Calculated properties

With GGA-PBE, we obtain for rhombohedral ordered Sc0.5Ga0.5N (R-3m, No. 166) (lattice parameters set to ScInN2 values) a computed smallest direct gap of 1.806 eV.
With mBJ, we obtain for tetragonal LiBO2 (under biaxial strain of +1.5% in the (001) plane) a computed smallest direct gap of 10.43 eV. As measured, unstrained LiBO2 (P21/c) has an optical gap of 7.56 eV (vacuum-UV transmission cutoff).